Laboratory data

PrFe2Ge2 (I4/mmm, Z = 2, diffraction) by measurement -> unit cell volume 173.4 Å³
GeH15C3N3O3 (P312, Z = 2, 296 K, diffraction) by measurement -> unit cell volume 363.2 Å³
UCo3B2 (P6/mmm, Z = 1, diffraction) by measurement -> unit cell volume 65.35 Å³
CsGdS2 (R-3m, hexagonal axes, Z = 3, 293 K, diffraction) by measurement -> unit cell volume 352.9 Å³
Ti5Si3 (hexagonal, P63/mcm, Z = 2) by measurement -> unit cell volume 245.9 Å³
Cu3As (domeykite, I-43d, 64 atoms per cell) by measurement -> unit cell volume 887.8 Å³
SrSn (Cmcm, 8 atoms per cell, diffraction) by measurement -> unit cell volume 274 Å³
Be3Al2Si6O18 (P6/mcc, 58 atoms per cell, diffraction) by measurement -> unit cell volume 673.6 Å³
TbNi4In (MgCu4Sn type, F-43m, Z = 4) by measurement -> unit cell volume 348 Å³
CoP3 (skutterudite, Im-3, 32 atoms per cell, 298 K) by measurement -> unit cell volume 456.9 Å³
Ir3Ga5 (P-4n2, Z = 4, 298 K) by measurement -> unit cell volume 481.5 Å³
RbInTe3O8 (P-1, Z = 2, 298 K, diffraction) by measurement -> unit cell volume 449.1 Å³